{"formula": "orthorhombic CsCrSbO6", "sg": "Pmma", "xc": "r2SCAN meta-GGA", "atomic volume [Å3/atom]": 18.2}
{"formula": "tetragonal Ga2NAs", "sg": "P-4m2", "xc": "PET-OMat-S (machine-learned potential)", "atomic volume [Å3/atom]": 17.1}
{"formula": "wurtzite ZnTe", "sg": "P63mc", "xc": "DFT (PBEsol)", "atomic volume [Å3/atom]": 28.0, "measured": "volume = 27.59 Å³/atom (diffraction)"}
{"formula": "TaScS2", "sg": "P-6m2", "xc": "r2SCAN meta-GGA", "atomic volume [Å3/atom]": 20.0}
{"formula": "tetragonal yttrium tantalate", "sg": "I41/amd", "xc": "DFT (PBE)", "atomic volume [Å3/atom]": 14.9, "measured": "YTaO4 (P2/c): volume = 12.25 Å³/atom (diffraction)"}
{"formula": "La2Co17", "sg": "R-3m", "xc": "r2SCAN meta-GGA", "atomic volume [Å3/atom]": 13.2}
{"formula": "orthorhombic Li2HgO2", "sg": "Fddd", "xc": "r2SCAN meta-GGA", "atomic volume [Å3/atom]": 11.5}
{"formula": "hexagonal ThPtP", "sg": "P-6m2", "xc": "r2SCAN meta-GGA", "atomic volume [Å3/atom]": 20.4}
{"formula": "trigonal Y2AuZn2Sn", "sg": "P3m1", "xc": "r2SCAN meta-GGA", "atomic volume [Å3/atom]": 22.0}
{"formula": "orthorhombic LiCa3Ag2As3", "sg": "Amm2", "xc": "DFT (PBE)", "atomic volume [Å3/atom]": 21.4}
{"formula": "IrTeBr", "sg": "C2/m", "xc": "r²SCAN+D4", "atomic volume [Å3/atom]": 25.6}
{"formula": "hexagonal ordered Rb0.5K0.5Ba3", "sg": "P-6m2", "xc": "r2SCAN meta-GGA", "atomic volume [Å3/atom]": 70.9}
{"formula": "orthorhombic SrAg2SiS4", "sg": "I222", "xc": "r2SCAN meta-GGA", "atomic volume [Å3/atom]": 22.0}
{"formula": "tetragonal Ba3Hg2Cd6Zn4", "sg": "I4/mmm", "xc": "r2SCAN meta-GGA", "atomic volume [Å3/atom]": 26.1}
{"formula": "Li5Ni3N3", "sg": "P-62m", "xc": "r²SCAN+rVV10", "atomic volume [Å3/atom]": 11.2}
{"formula": "PbHfO3", "sg": "Ima2", "xc": "r2SCAN meta-GGA", "atomic volume [Å3/atom]": 14.1, "measured": "PbHfO3 (Pbam): volume = 14.10 Å³/atom (100 K, diffraction)"}
{"formula": "CuCrO4", "sg": "Cmcm", "xc": "DFT (PBE)", "atomic volume [Å3/atom]": 12.5}
{"formula": "cubic Zr3Ir", "sg": "Pm-3n", "xc": "r2SCAN meta-GGA", "atomic volume [Å3/atom]": 19.7, "measured": "Zr3Ir (I-42m): volume = 20.59 Å³/atom (diffraction)"}
{"formula": "cubic lithium bismuthide", "xc": "HSE06 hybrid DFT", "atomic volume [Å3/atom]": 18.5}
{"formula": "cubic magnesium peroxide", "sg": "Pa-3", "xc": "r²SCAN+rVV10", "atomic volume [Å3/atom]": 9.3}
{"formula": "orthorhombic BaPdAs2", "sg": "Cmcm", "xc": "r2SCAN meta-GGA", "atomic volume [Å3/atom]": 23.6}
{"formula": "rhombohedral VNbCS", "sg": "R3m", "xc": "DFT (PBEsol)", "atomic volume [Å3/atom]": 12.4}
{"formula": "hexagonal KLi2F3", "sg": "P-62m", "xc": "r²SCAN+rVV10", "atomic volume [Å3/atom]": 15.4}
{"formula": "cubic CoNi3Si8", "sg": "Pm-3m", "case": "-1.5% (111) biaxial strain", "xc": "PET-OMat-S (machine-learned potential)", "atomic volume [Å3/atom]": 12.9}
{"formula": "rhombohedral HfSiC2", "sg": "R3m", "case": "+2.4% (0001) biaxial strain", "xc": "DFT (PBEsol)", "atomic volume [Å3/atom]": 13.4}
{"formula": "tetragonal Ti2MoPb2", "sg": "P4/mmm", "xc": "r2SCAN meta-GGA", "atomic volume [Å3/atom]": 21.4}
{"formula": "hexagonal europium trichloride", "xc": "r²SCAN+rVV10", "atomic volume [Å3/atom]": 24.6}
{"formula": "layered perovskite K2MgF4", "xc": "PBE0", "atomic volume [Å3/atom]": 15.0}
{"formula": "rock-salt ZnO", "sg": "Fm-3m", "xc": "DFT (PBEsol)", "atomic volume [Å3/atom]": 9.7, "measured": "ZnO (P63mc): volume = 11.80 Å³/atom (diffraction)"}
{"formula": "cubic nickel disilicide", "sg": "Fm-3m", "case": "uniaxial strain ε = -0.75% along [001]", "xc": "GFN1-xTB (tight binding)", "atomic volume [Å3/atom]": 15.0, "measured": "unstrained NiSi2 (Fm-3m): volume = 13.17 Å³/atom (diffraction)"}
{"formula": "zinc-blende AlP", "sg": "F-43m", "xc": "DFT (PBEsol)", "atomic volume [Å3/atom]": 20.4}
{"formula": "cubic scandium mononitride", "case": "-3.6% (001) biaxial strain", "xc": "AM05", "atomic volume [Å3/atom]": 10.6, "measured": "unstrained ScN (Fm-3m): volume = 10.94 Å³/atom (diffraction)"}